alluaudite-type AgMn3H2As3O12
functional: r2SCAN+U
conduction-band effective mass 16° off the bc-plane normal: 0.40 m₀
electron mass transverse to that direction: 0.42 m₀

La8As3SeS4 (space group R-3m)
functional: DFT-r2SCAN
ρa(300 K): 29 micro-ohm cm
resistivity ρc at T = 300 K: 24 micro-ohm cm

AgRh2Hf2 (space group P4/mbm)
functional: DFT-r2SCAN
resistivity–mean free path product along the worst axis: 20.2 ×10⁻¹⁶ Ω m²

BaGdCuO2(BO3) (space group P4bm)
functional: DFT-r2SCAN
effective mass of conduction electrons within the a–b plane: 0.69 m₀
me*[001]: 36 m₀

potassium tetrafluoroaluminate (102) (P4/mbm) deposited on tin dioxide (101) (P4_2/mnm), fit 2
functional: r2SCAN+rVV10
interfacial work of separation: 0.927 J/m^2
d_min (film–substrate): 1.92 Å
interfacial dipole energy: -1.05 eV

Be3Pb3S2Se4 (space group Cm), under uniaxial strain of -1.5% in the [010] direction
functional: PET-OMAD-S (machine-learned potential)
V/N: 24.0 Å3/atom

CuZnMg5Ca (space group C2)
functional: BEEF-vdW
density of states within about 0.4 eV of the Fermi energy: 0.461 states/eV per atom

AuCa2As (space group Fm-3m)
functional: DFT-r2SCAN
avg. Bader vol. (Ca): 13.9 Å^3
avg. Bader vol. (Au): 32.2 Å^3
avg. Bader vol. (As): 34.3 Å^3

PbH2CdO2Cl2 (space group P3m1)
functional: rev-vdW-DF2
formation enthalpy: -1.19 eV atom⁻¹

iridarsenite (IrAs2)
functional: r2SCAN + SOC
remark: The undoped crystal's own electrons and holes change the coefficient by 10 μV/K or more up to 10¹⁸ per cm³ at 900 K, and the second set's often at heavier doping and lower temperature too. Those values hang on the gap, and on giving electrons and holes the same relaxation time. r2SCAN usually makes a gap too narrow. HSE06 gives these bands a gap of 1.28 eV
intrinsic Seebeck coefficient along the direction of highest electrical conductivity at 600 K: 326 μV/K
intrinsic Seebeck coefficient along the direction of highest electrical conductivity at 900 K: 203 μV/K
intrinsic Seebeck coefficient along the second most conductive axis at 600 K: 380 μV/K
intrinsic Seebeck coefficient along the second most conductive axis at 900 K: 278 μV/K
Seebeck coeff. (intrinsic, 3rd most conductive direction, 600 K): 470 μV/K
Seebeck coeff. (intrinsic, 3rd most conductive direction, 900 K): 300 μV/K

VCo2Ga3 (space group P4/mmm)
functional: DFT-r2SCAN
n(Ga 4p) per atom summed over filled states: 2.4
occupied Ga 4p band center relative to the Fermi level: -4.29 eV

Mg3Si4O10(O2) (space group Cc)
functional: DFT-r2SCAN
powder SHG coefficient: 0.01 pm/V
maximum SHG coefficient d for parallel pump and harmonic polarizations: 0.01 pm/V
Miller δ: 0.003 pm/V

Ag6MgCa5 (space group Immm)
functional: DFT-r2SCAN
Mg-site Vzz: 0.42 ×10²¹ V/m²
EFG asymmetry parameter η at the Mg site: 0.50
magnitude of the Mg quadrupole coupling constant: 2.02 MHz
highest-frequency Mg NQR line: 0.579 MHz

NbZr2Te6 (space group C2/m)
functional: r2SCAN+rVV10
monolayer thickness excluding van der Waals radii: 3.63 Å
monolayer strain on release from the crystal: 0.2 %
interlayer d-spacing of the bulk: 7.02 Å
shortest interlayer contact: 4.05 Å

C17H17BrN2 (space group P-1)
functional: r2SCAN+rVV10
energy above the convex hull: 213 meV atom⁻¹
atomization energy per atom: 4.93 eV atom⁻¹
mass density: 1.63 g/cm³

InAuCu3 (space group Imma)
functional: DFT-r2SCAN
In-site Vzz: -5.27 ×10²¹ V/m²
EFG asymmetry parameter η at the In site: 0.79
magnitude of the In quadrupole coupling constant: 98.3 MHz
highest-frequency In NQR line: 15.5 MHz

SnCoZn2 (space group P6_3/mmc)
functional: DFT-PBEsol
mass density: 8.344 g/cm³
average nearest-neighbor distance: 2.464 Å
lattice parameter a: 4.225 Å
unit-cell edge length c: 7.939 Å
Zn-site bond length averaged over the 11 nearest neighbours: 2.772 Å

LaNi4Cu (space group F-43m)
functional: TM
density of states within about 0.2 eV of the Fermi energy: 1.052 states/eV per atom

Ti7In4 (space group R-3m), +1% uniaxial strain along [0001], other dimensions held
functional: DFT-PBEsol
remark: doubtful
magnetic moment: 0.10 Bohr magnetons per atom

Zr0.56Hf0.23La0.13Si0.08O1.93 glass
functional: r2SCAN+rVV10
remark: a learned potential made the glass
⟨Z*⟩ of Hf: 4.93 e
⟨Z*⟩ of La: 4.35 e
⟨Z*⟩ of O: -2.49 e
⟨Z*⟩ of Si: 3.49 e
⟨Z*⟩ of Zr: 5.08 e

SnNa4KSb3 (space group P2_1/c)
functional: r2SCAN+rVV10
average K Bader charge: 0.74 e
average Na Bader charge: 0.81 e
average Sn Bader charge: 0.26 e
average Sb Bader charge: -1.41 e

PtY6Se2S3(001) surface (space group C2/m), Y-terminated, with S beneath and, on the other side, Se-terminated, with Y beneath
functional: DFT-r2SCAN
mean surface energy γ: 1.04 J/m^2
isotropic part of the mean tensile surface stress: 0.0 N/m

Zn3Cu2Zr (space group P6/mmm)
functional: DFT-r2SCAN
remark: metallic, and in good metals electrons carry most of the heat
electronic thermal conductivity κe at 300 K estimated using the Wiedemann-Franz law: 29 W m-1 K-1
B/G: 1.83
longitudinal acoustic velocity: 5.37 km/s
transverse sound velocity: 3.02 km/s
Debye-averaged speed of sound: 3.36 km/s
Debye temperature θD: 410 K
κ_min: 1.1 W m-1 K-1

epsilon-FeSi
functional: DFT-r2SCAN
volume dependence of the magnetic moment, ∂ln m/∂ln V: 2.72
bulk modulus −V(∂P/∂V): 196 GPa
expt.: bulk modulus 176 GPa (B20, single crystal, single-crystal X-ray diffraction)